Computed values

Q: What does DFT-HSE06 give for lutetium cadmium oxide (Lu4Cd3O9) in C2/m?
A: The computed energy gap is 3.66 eV.

Q: What does r2SCAN+rVV10 give for Ir2Se2BrCl in Pmc2_1?
A: The computed energy gap is 1.62 eV.

Task: estimate the r2SCAN+U result for Al2VO4(PO4) in P3121.
Answer: shear modulus 23.4 GPa and E 51 GPa

Q: What does DFT-HSE06 give for AlCl3F6 in R-3?
A: The high-frequency relative permittivity is 2.00, the minimum optical phonon frequency at q = 0 is 93 cm-1 and the highest phonon frequency at Γ with the non-analytical term correction is 617 cm-1.

Q: What does DFT-r2SCAN give for cesium rhodium phosphide (CsRh4P3) in P4/mmm?
A: The formation energy from the elements is -0.80 eV/atom.

Task: estimate the PET-OMat-S+D3(BJ) (machine-learned potential) result for a 2D form of In5GaSe5S in Cm (2 monolayers).
Answer: energy of cleavage 0.31 J m⁻²

Task: estimate the DFT-r2SCAN result for Sr6CdPb2 in P-62m.
Answer: volume per atom 40.0 Å³ per atom

Q: What does PBEsol+DMFT at 600 K with U = 4.3 eV give for manganese titanium bromide (MnTiBr4) in P-3m1 (u: 4.3, double counting: following, kelvin: 600)?
A: The minimum of the magnetic-ion character at the VBM and at the CBM (DMFT, 0 if gapless or if the gap is set by a wide band) is 92 %.

Task: estimate the DFT (LDA) result for NaCl-type SrTe ((110) biaxial strain, ε = -1.2%) (remark: doubtful).
Answer: effective mass of electrons 0.29 m_e

Q: What does derived from HSE06 and from r2SCAN's bands fitted to HSE06's (with spin-orbit coupling) give for rhombohedral BaTiO3 in R3m (temperature: 300, bands: hse06, carriers: holes, doping: 19)?
A: The computed band gap including spin-orbit coupling is 4.09 eV.
In experiments on BaTiO3 (P4mm), the band gap is 3.2 eV.

Task: estimate the DFT-r2SCAN result for LiGe2N3 in Imm2.
Answer: formation energy from the elements -0.42 eV/atom

Task: estimate the PBEsol, from the optical spectrum result for RhTe in Pm-3m (wavelength: 633, thickness: 10).
Answer: free-carrier plasma frequency ωp 7.10 eV

Q: What does DFT-r2SCAN give for YNi2Si3 in I4/mmm?
A: The formation energy from the elements is -0.71 eV/atom.

Q: What does DFT-PBEsol give for Li3Sb in Fm-3m (+0.8% biaxial strain in the (001) plane)?
A: The effective mass of electrons is 0.37 m_e.

Q: What does DFT-r2SCAN give for Ti5ON4 in Immm?
A: The formation energy from the elements is -2.08 eV/atom.

Task: estimate the DFT-r2SCAN result for Zr2NbGa2 in P4/mbm.
Answer: net magnetic moment μ 0.00 μ_B/atom

Task: estimate the r2SCAN+D4 result for Cd3SbTeSe3I in P6_3mc.
Answer: volume per atom 31.8 Å³ per atom

Q: What does DFT-r2SCAN give for LaIn2 in P6/mmm?
A: The volume per atom is 28.3 Å³ per atom.

Q: What does DFT-r2SCAN give for yttrium boride (YB6) in Pm-3m (under an applied pressure of 2.5 GPa)?
A: The D(E) averaged from about 0.2 eV below to about 0.2 eV above EF is 0.116 states/eV per atom.

Task: estimate the DFT-PBEsol result for barium iron sulfide (BaFe2S4) in P6_322 (uniaxially strained by +2% along [11-20], zero transverse strain).
Answer: mean NN distance 2.331 angstrom, distance from barium to the closest atom in its first coordination shell 3.330 angstrom and longest Ba–X distance (X = first-shell neighbor) 3.528 angstrom

Task: estimate the DFT-PBE result for dhcp Ag.
Answer: D(E) averaged from about 0.2 eV below to about 0.2 eV above EF 0.278 states/eV per atom and ⟨vF⟩ 13.64 10⁵ m/s

Task: estimate the r2SCAN+rVV10 result for MgZnSbN3 in P2_1.
Answer: net magnetic moment μ 0.00 μ_B/atom

Q: What does DFT-r2SCAN give for rock-salt BaSe in Fm-3m?
A: The ρ is 4.89 g/cm³ and the atomization energy per atom is 4.67 eV/atom.
In the lab, it shows a density of 5.02 g/cm³ (B1) and a cohesive energy of 186 kcal/mol, or 4.03 eV per atom (six-coordinate structure).

Q: What does r2SCAN, for the best-conducting or the mean polarisation give for calcium nickel germanide (CaNiGe2) in Cmcm?
A: The lowest plasmon energy (best-conducting or mean polarization) is 15.50 eV.

Task: estimate the DFT-PBEsol result for BaAlGeH in P3m1 (under uniaxial strain of +0.8% in the [0001] direction).
Answer: average transverse strain -0.140 %

Task: estimate the DFT-PBEsol result for magnesium copper phosphide (MgCuP) in P6_3/mmc.
Answer: formation energy from the elements -0.42 eV/atom

Task: estimate the DFT-r2SCAN result for barium beryllium silicide (BaBe4Si3) in P4/mmm.
Answer: volume per atom 16.7 Å³ per atom

Q: What does DFT-r2SCAN give for barium thorium fluoride (BaThF6) in P-6m2?
A: The formation energy from the elements is -4.30 eV/atom.

Task: estimate the DFT-r2SCAN result for thallium thorium fluoride (TlThF5) in P-1.
Answer: formation energy from the elements -3.73 eV/atom

Q: What does DFT-PBEsol give for dolomite CaMgC2O6 in R-3?
A: The volume per atom is 10.6 Å³ per atom.
As measured, it has a volume of 10.67 Å³/atom (diffraction).

Task: estimate the r2SCAN+rVV10 result for silver tin telluride (Ag2SnTe3) in Cc.
Answer: ρ 6.04 g/cm³, E_hull (compound itself excluded from the hull) 39 meV atom⁻¹ and atomization energy per atom 3.01 eV/atom

Task: estimate the DFT-HSE06 result for RhGeTe in P2_1/c.
Answer: computed Eg^dir 1.01 eV